Computed values

When rhombohedral Bi3Au8Ca [R3m, no. 160] is calculated with r²SCAN, the bulk modulus K is 101 GPa. We ran r2SCAN+rVV10 on rhombohedral Th3La2 [R-3m, no. 166] and found that its bulk modulus K is 42 GPa. When hexagonal Ga3Hf5 [P63/mcm, no. 193] is calculated with r²SCAN, the bulk modulus K is 128 GPa. In the lab, Hf (P63/mmc) shows a bulk modulus of 109 GPa. We ran r2SCAN+rVV10 on α-hafnium and found that its bulk modulus K is 113 GPa. When monoclinic V4Th3O16 [P21, no. 4] is calculated with r²SCAN, the bulk modulus K is 106 GPa. We ran r²SCAN on Sc2Zn3 [Cmcm] and found that its bulk modulus K is 82 GPa. When triclinic C8H10N4NiO6S2 [P-1, no. 2] is calculated with r2SCAN+rVV10, the bulk modulus K is 34 GPa. We ran GGA-PBEsol on tetragonal Al2Pt2La [I4/mmm, no. 139] and found that its bulk modulus K is 126 GPa. Experimentally, NbO2 (I41/a) has a bulk modulus of 236 GPa (distorted rutile (alpha), single crystal, ultrasonic measurements). We ran revTPSS on alpha-NbO2 [I41/a] and found that its bulk modulus K is 224 GPa. We ran r2SCAN+rVV10 on orthorhombic GeSbSe [Cmm2, no. 35] and found that its bulk modulus K is 25 GPa. We ran EAM (force field) on tetragonal CuAg2Mo2 [I4mm, no. 107] (remark: doubtful: it relaxed to a cell whose proportions differ from the given one's by over 8%) and found that its bulk modulus K is 122 GPa. When monoclinic CrH2P3O10 [P21/c, no. 14] is calculated with r2SCAN+U, the bulk modulus K is 38 GPa. We ran r²SCAN on CuPt2S4 [P2/m] and found that its bulk modulus K is 101 GPa. When tetragonal Pd2NbMg [P4/mmm, no. 123] is calculated with r²SCAN, the bulk modulus K is 144 GPa. When tetragonal CuAgSr2O4 [P4/mmm, no. 123] is calculated with r²SCAN, the bulk modulus K is 112 GPa. We ran r²SCAN on tetragonal AgCoCaGe [P4/nmm, no. 129] and found that its bulk modulus K is 60 GPa. We ran r²SCAN on half-Heusler CoHfAs and found that its bulk modulus K is 171 GPa. When monoclinic Li3NaB2F10 [C2/m, no. 12] is calculated with GGA-PBEsol, the bulk modulus K is 30 GPa. When trigonal VHfBr6 [P-31m, no. 162] is calculated with rVV10, the bulk modulus K is 17 GPa. When triclinic CdHg8PbTl2Rb4S16 [P1, no. 1] is calculated with r2SCAN+rVV10, the bulk modulus K is 20 GPa. We ran EAM (force field) on Co8AgPd [C2/m] and found that its bulk modulus K is 168 GPa. When Mg4BrClI6 [Cm] is calculated with PET-OMAD-S+D3(BJ) (machine-learned potential), the bulk modulus K is 23 GPa. We ran r²SCAN on orthorhombic IrRhMg6 [Pmm2, no. 25] and found that its bulk modulus K is 82 GPa. We ran r²SCAN on hexagonal Fe6YbGe6 [P6/mmm, no. 191] and found that its bulk modulus K is 127 GPa. We ran r2SCAN+rVV10 on Ti3NbS8 [R-3m] and found that its bulk modulus K is 42 GPa. When Li3AsSe3S [Cm] is calculated with PET-MAD-S 1.6 (machine-learned potential), the bulk modulus K is 29 GPa. When orthorhombic Na3KRb2Cs2S4 [Fmm2, no. 42] is calculated with MACE-MPA-0+D3(BJ) (machine-learned potential), the bulk modulus K is 21 GPa. We ran r2SCAN+rVV10 on monoclinic ZnCu2GeTeS3 [Cm, no. 8] and found that its bulk modulus K is 76 GPa. When rhombohedral CdMgO2 [R-3m, no. 166] is calculated with r²SCAN, the bulk modulus K is 154 GPa. In the lab, Mg (hcp, P63/mmc) shows a bulk modulus of 35 GPa (298 K). We ran r²SCAN on Mg [R-3m] and found that its bulk modulus K is 39 GPa. We ran GGA-PBEsol on hexagonal Al5CuRh4 [P-6m2, no. 187] and found that its bulk modulus K is 168 GPa. We ran PET-OMAD-S (machine-learned potential) on cubic Sn2Cu [Fm-3m, no. 225] and found that its bulk modulus K is 72 GPa.